Crystal, Space group, System, Method, Remark, Result, measured
Co₂HfSi₂, #139, +0.75% biaxial strain in the (100) plane, optB88-vdW, -, cell volume per atom 13.5 Å3/atom, -
Sr2Rh2Si, C2/c, -, r²SCAN, -, mean Sr Bader volume 19.7 Å³; mean Rh Bader volume 27.4 Å³; mean Si Bader volume 18.9 Å³, -
Ba₂MgFe₂B₂P₄O₁₈, #1, -, r²SCAN+U, -, energy separation to the next valence band of the same spin 1.84 eV; energy separation between the spin-up and spin-down valence-band maxima 0.49 eV, -
VWIrAu, #47, -, HSE12, -, theoretical energy band gap 0.00 eV, -
Cu₈O₇, #119, -, HSE, -, magnitude of the largest Cu magnetic moment within atomic spheres 0.71 Bohr magnetons; magnitude of the largest O magnetic moment within atomic spheres 0.45 Bohr magnetons, -
Li₄Co₃Sn₃Sb₂O₁₆, #8, -, r²SCAN+U, -, E_above_hull 31 meV atom⁻¹; density 5.63 g/cc; DFT+SOC formation energy -1.819 eV/atom, -
RaPdO₂, #63, -, r²SCAN shifted to the HSE06 gap, -, refractive index n along [100] at λ = 589 nm 2.26; refractive index along the b axis at 589 nm 2.12; refractive index nc at 589 nm 2.53, -
CsK₂V₃F₁₂, #2, -, HSE, -, theoretical energy band gap 3.32 eV, -
Mn₃Ni₄Ga, #139, -, r²SCAN, -, imaginary part of the dielectric constant due to interband transitions at 0.5 eV 34; imaginary part of the dielectric constant due to interband transitions at 0.75 eV 17; imaginary part of the dielectric constant due to interband transitions at 1 eV 13; imaginary part of the dielectric constant due to interband transitions at 1.25 eV 11; imaginary part of the dielectric constant due to interband transitions at 1.5 eV 13; imaginary part of the dielectric constant due to interband transitions at 2 eV 14, -
In12GaSn3, P4/mmm, -, r²SCAN, -, R(450 nm) 88 %; R(550 nm) 89 %; R(633 nm) 88 %; R(650 nm) 87 %, -
ordered CdTe₀.₂₅S₀.₇₅, #160, negative charge carriers (e⁻), r²SCAN + spin-orbit coupling, "The undoped crystal's own electrons and holes change the coefficient by 10 μV/K or more up to 10¹⁸ per cm³ at 300 K, up to 10¹⁹ at 600 K and up to 10¹⁹ at 900 K, and the second set's often at heavier doping and lower temperature too. Those values hang on the gap, and on giving electrons and holes the same relaxation time. r2SCAN usually makes a gap too narrow. HSE06 gives these bands a gap of 0.37 eV", thermopower S with 1e+18 carriers/cm³ at 300 K -61 uV/K; thermopower S with 1e+19 carriers/cm³ at 300 K -86 uV/K; thermopower S with 1e+20 carriers/cm³ at 300 K -26 uV/K, -
CrPd₆In, #123, -, r²SCAN, -, volume scaling exponent of the magnetic moment 0.68; bulk modulus 163 GPa, -
zincblende mercury sulfide, -, "substitutional Pb on the Hg site, 1 in 16", GGA-PBEsol, -, theoretical largest Eg near the Fermi energy 0.332 eV; theoretical HOMO-LUMO gap 0.332 eV, "HgS (F-43m): optical gap = 0.54 eV (film, absorption edge from transmission and reflection)"
ordered LaNiAs₀.₅P₀.₅, #187, -, r²SCAN, -, La 5d electron count per atom (filled states) 2.1; La 4f electron count per atom (filled states) 0.2; occupied La 4f band center relative to the Fermi level -1.92 eV; Ni 3d electron count per atom (filled states) 8.9; occupied Ni 3d band center relative to the Fermi level -1.81 eV; As 4s electron count per atom (filled states) 1.5, -
HfMo₂N₂, #71, -, GGA-PBEsol, -, cell volume per atom 11.8 Å3/atom, -
In2S3, R-3c, "interstitial H, in the growth that favours it most", r²SCAN with HSE06 band edges, -, charge-state +1 formation energy (EF at the VB maximum) -0.41 eV; charge-state 0 formation energy (EF at the VB maximum) 0.98 eV, -